PdNi₂Te₃ in P2₁/m by r²SCAN+rVV10 -> abs. cross section per particle volume (small sphere in water, 400–700 nm) 26 μm²/μm³, abs. cross section per particle volume (small sphere in water, 700–1350 nm) 6.0 μm²/μm³
BeTe in R3̄m by rev-vdW-DF2 (remark: without LO-TO splitting) -> highest-frequency Γ mode without LO–TO splitting 465 cm-1; vs experimental value: BeTe (F-43m): highest zone-centre phonon 461 cm⁻¹ (film, Raman scattering)
Cs2PdClBr3 in Amm2 by r²SCAN+SOC -> formation enthalpy -1.54 eV atom⁻¹
PtSrGe₃ in I4mm by r2SCAN meta-GGA (remark: metallic, and in good metals electrons carry most of the heat) -> electronic thermal conductivity κ_e at 300 K estimated using the Wiedemann-Franz law 34 W/mK, Pugh ratio (K/G) 2.30, longitudinal sound velocity 4.18 km/s, transverse speed of sound 2.19 km/s, mean acoustic wave velocity 2.45 km/s, Debye temperature θ_D 266 K, minimum lattice thermal conductivity 0.63 W/mK; vs experimental value: Debye temperature 271 K (polycrystal, calorimetric, low-temperature heat capacity)
Sn₂InCd₄Li₈SbTe₁₆ in P4̄, interstitial Ag by r²SCAN+rVV10 -> ΔV on adding one Ag atom 14.1 Å3, net spin moment change of the simulation cell after inserting one silver atom 0.94 Bohr magnetons
AlYSr₂Te₅ in Cmc2₁ by r²SCAN+rVV10 -> Pugh ratio (K/G) 1.82, longitudinal sound velocity 3.44 km/s, transverse speed of sound 1.94 km/s, mean acoustic wave velocity 2.16 km/s, Debye temperature θ_D 200 K, minimum lattice thermal conductivity 0.40 W/mK
RbCsGeI₄ in I4mm by r²SCAN+rVV10 -> Ge 4p electron count per atom (filled states) 1.9, I 5p electron count per atom (filled states) 5.4, DOS-weighted average of E − E_VBM over occupied I 5p states -2.17 eV
BiSnSb₂ in R3̄m by r²SCAN+rVV10 -> N(E_F) with SOC 0.59 per eV per atom
Ni₃La in R3̄m, (0001)-oriented surface, outermost layer La, subsurface 3 Ni by r2SCAN meta-GGA -> E_vac − E_F 2.31 eV
PaFrCl₆ in R3̄m by r²SCAN+rVV10 shifted to the HSE06 gap -> long-wavelength refractive index 1.74, ion-clamped dielectric constant 3.04, n(589 nm) 1.78, long-wavelength Δn 0.001, refractive-index anisotropy at 589 nm 0.001, Abbe number V_d 27
MoHfCN in P3m1 by RPA@r²SCAN -> formation enthalpy -0.44 eV atom⁻¹
PdFe₄Ta in F4̄3m by r2SCAN meta-GGA -> imaginary part of the interband dielectric function at 0.5 eV 81, imaginary part of the interband dielectric function at 0.75 eV 87, imaginary part of the interband dielectric function at 1 eV 53, imaginary part of the interband dielectric function at 1.25 eV 45, imaginary part of the interband dielectric function at 1.5 eV 38, imaginary part of the interband dielectric function at 2 eV 27